BaZnTe₂O₇ (Ama2) by HSE06+D3 -> volume 14 Å³/atom; vs measured: volume = 14.12 Å³/atom (296 K, diffraction)
Rb₃VF₆ (P-1) by r²SCAN+U -> distance to the next valence band of its spin 0.00 eV
LaAg₂Sb₂ (Cmcm) by r²SCAN+rVV10 -> unscreened plasma energy of free electrons 4.18 eV, least unscreened plasma energy over polarisations 2.15 eV, lowest plasmon 12.47 eV, sunlight absorbed by an opaque piece 46 %, daylight through a 10 nm film 28 %, width of hyperbolic range 0.15 eV
SrPtPuO₆ (P-31c) by DFT-r2SCAN -> electron mass (in the ab plane) 20 m_e
RbH₂PO₄·H₂O (P2₁/c), electrons as charge carriers by HSE06 + spin-orbit coupling -> highest power factor over relaxation time (600 K) 8.2 ×10¹⁰ W/(m K² s), highest power factor over relaxation time (900 K) 15 ×10¹⁰ W/(m K² s)
Ba₃SiN₃H (Cmce) by r²SCAN shifted to the HSE06 gap -> refractive index at 589 nm (along a) 2.41, refractive index at 589 nm (along b) 2.55, refractive index at 589 nm (along c) 2.58
VRh₅Ir₆ (Immm), recoil-free γ-ray resonance absorption by iridium-193 by DFT-r2SCAN -> mean isomer shift against Ir metal 0.63 mm/s
CsAg₂Cl₂I (P2₁/m) by MACE-MPA-0 (machine-learned potential) -> shear modulus (Hill average) 3.36 GPa, Young's modulus (Hill average) 8.86 GPa, Poisson's ratio (Hill average) 0.319, longitudinal speed of sound in a polycrystal 1.738 km/s, transverse speed of sound in a polycrystal 0.895 km/s, elastic Debye temperature 90.31 K
KH₂PO₃Se (Cm), [100], [010] shear strain component = +1.2% by PET-OMAD-S (machine-learned potential) -> energy relative to the unstrained cell 0.136 meV/atom, shear stress 0.244 GPa
ScNi (Pm-3m) by DFT-r2SCAN -> phonon-limited resistivity at 300 K 8 μΩ cm
Pd2NiSi (Cmcm) by DFT-r2SCAN -> interband ε2 (0.5 eV) 48, interband ε2 (0.75 eV) 44, interband ε2 (1 eV) 33, interband ε2 (1.25 eV) 26, interband ε2 (1.5 eV) 22, interband ε2 (2 eV) 17
Ba2CoRuO6 (C2/m) by r²SCAN+U -> energy above hull 0.0 meV/atom, density 6.60 g/cm³
Mn₂Al₁₃ (011) surface (P-1), Al-terminated, with 2 Al beneath by DFT-r2SCAN -> outer atoms move out from slab middle (Al) -0.44 Å
Ni₂AgCu₅ (C2/m), +2% equibiaxial strain in (010) by DFT-HSE06 -> calculated band gap 0.0 eV
BaTe3 (P-421m) by DFT-r2SCAN -> rms displacement along one axis (Te, 0 K) 4.3 pm, rms displacement along one axis (Te, 300 K) 11.9 pm, rms displacement along one axis (Ba, 0 K) 4.5 pm, rms displacement along one axis (Ba, 300 K) 13.4 pm
FeAsO₄ (P-1) by r²SCAN+U -> bulk over shear modulus 1.28, longitudinal sound speed 4.36 km/s, transverse sound speed 2.70 km/s, mean sound speed 2.98 km/s, Debye temperature 370 K, minimum lattice thermal conductivity 0.95 W/(m K)
Cu₂GeO₃ (Imm2) by DFT-r2SCAN (remark: has imaginary modes; may be too low, without LO-TO splitting) -> highest phonon frequency 746 cm-1
CuPt7Sn8Te8 (P1) by r²SCAN+rVV10 -> density 10.02 g/cm³, energy above competing phases 30 meV/atom, cohesive energy 4.45 eV/atom
Rh₈Au (I4/mmm), -3% (001) biaxial strain, out-of-plane dimension fixed by MACE-MPA-0 (machine-learned potential) -> energy relative to the unstrained cell 50.84 meV/atom, mean in-plane stress, positive in tension -20.75 GPa
SnSb₄ (R-3m), ISPIN = 1 by r²SCAN+rVV10 -> calculated band gap 0.0 eV
C7H5Br2NO2 (P-1), +2% uniaxial strain along [010], other dimensions held by HSE06+D3(BJ) (remark: doubtful) -> mean electron mass 5.37 m_e
La₄O₄Se₂S (Amm2), neutral missing La atom (v_La), La-rich growth, Wyckoff site 2b at x = 0.5, y = 0, z = 0.02 by DFT-r2SCAN -> unrelaxed formation energy 13.04 eV
LuWO₄ (001) surface (P2/c), terminated by a half layer of O, with a half layer of O and O beneath by r²SCAN+U -> filled surface states above valence top 0.32 eV, empty surface states below conduction bottom 0.11 eV, tensile surface stress averaged over directions 1.6 N/m
Sc₁₃Al₂ (P-1) by DFT-r2SCAN -> mean Bader basin volume (Sc) 20.7 Å³, mean Bader basin volume (Al) 39.3 Å³